DFT results

crystal & symmetry & measured & theory & Hill-averaged Poisson ratio & longitudinal sound speed in the polycrystalline material [km/s] & aggregate shear-wave velocity V$_{S}$ [km/s] & Debye temperature from elastic constants [K] \\
\hline
rock-salt YS & Fm-3m & Poisson's ratio = 0.284 (NaCl type, polycrystal), longitudinal speed of sound = 5.79 km/s (from the elastic constants, on a single crystal), transverse speed of sound = 3.181 km/s (single crystal, isotropic average of ultrasonic single-crystal elastic constants), Debye temperature = 358 K (single crystal, calorimetric, low-temperature specific heat) & DFT (PBEsol) & 0.302 & 5.829 & 3.102 & 378.2 \\